First-principles data

Compound & Space group & System & Theory & Remark & Result & measured \\
\hline
Sr4S3O & Pm-3m & - & PBE & - & formation energy from the elements -2.15 eV atom⁻¹ & - \\
Nb$_2$O$_5$ & #10 & - & r²SCAN with independent particles and HSE06's gap, at long wavelengths & - & Δn(ω→0) in the IPA 0.346; index of refraction n(λ → ∞) at the independent-particle level 2.36 & Nb2O5 (B, C2/c): refractive index 2.64 (at 632.8 nm) \\
L12 ZrIr3 & Pm-3m & - & PBEsol & - & a 3.933 Å; mass per unit volume 18.22 g/cm3; average nearest-neighbor distance 2.781 Å; shortest Zr–neighbor distance in the first coordination shell 2.781 Å; longest center-to-vertex distance in the Zr coordination polyhedron 2.781 Å & a = 3.94 Å (diffraction) \\
CrGaO$_6$W & #65 & - & r²SCAN+U & - & volume 10.4 Å³ per atom & - \\
AlCrSe$_3$ & #62 & - & PBE & - & largest atom-resolved magnetic moment 2.84 μ_B; saturation magnetization 0.00 T; energy by which FM order is favored over the best competing order -1 meV per magnetic atom & - \\
ordered Nb$_{0.5}$Ta$_{0.5}$ & #221 & - & PET-OMat-S (machine-learned potential) & - & volume 18.3 Å³ per atom & - \\
BiCd2I7 & R-3 & - & r²SCAN+rVV10 & - & mass per unit volume 4.94 g/cm3; signed distance to the hull of all other phases (positive above) 139 meV per atom; cohesive energy of the solid 2.03 eV atom⁻¹ & - \\
CdN$_2$Si & #122 & - & HSE06 & - & theoretical minimum direct band gap 3.61 eV; mass per unit volume 5.97 g/cm3; signed distance to the hull of all other phases (positive above) 91 meV per atom & - \\
α-GeTe & - & at p = 2 GPa & r2SCAN & - & theoretical band gap 0.44 eV & GeTe (R3m) at ambient pressure: optical gap 0.5 eV \\
Se$_2$W & - & vanadium-for-W substitution in a sheet, on 1 of 12 sublattice sites & PBE & doubtful: it includes the strain energy of another functional's geometry & substitution energy -0.27 eV & - \\
MgZnSe2 & P3m1 & +2% biaxial strain in the (0001) plane & PBEsol & - & a 4.167 Å; c 6.607 Å; mass per unit volume 4.138 g/cm3; average nearest-neighbor distance 2.491 Å; shortest Zn–neighbor distance in the first coordination shell 2.450 Å; longest center-to-vertex distance in the Zn coordination polyhedron 2.514 Å & - \\
rhombohedral FHoO & - & - & r2SCAN & - & formation energy from the elements -4.25 eV atom⁻¹ & formation enthalpy -1220 kJ/mol, or -4.21 eV/atom (powder, 298 K, oxide melt drop solution calorimetry) \\
Al3SbAs2 & I-4m2 & - & PET-OMAD-S (machine-learned potential) & - & lowest optical phonon frequency at Γ (imaginary shown as negative) 69.18 1/cm & - \\
BCLi & #194 & - & WC & - & theoretical band gap 0.83 eV & - \\
AlF$_5$Tl$_2$ & #123 & - & r2SCAN & - & mass per unit volume 6.06 g/cm3; signed distance to the hull of all other phases (positive above) 12 meV per atom; cohesive energy of the solid 4.44 eV atom⁻¹ & - \\
As$_2$Si$_2$Te & #44 & - & HSE06 & - & theoretical minimum direct band gap 0.70 eV; mass per unit volume 4.41 g/cm3 & - \\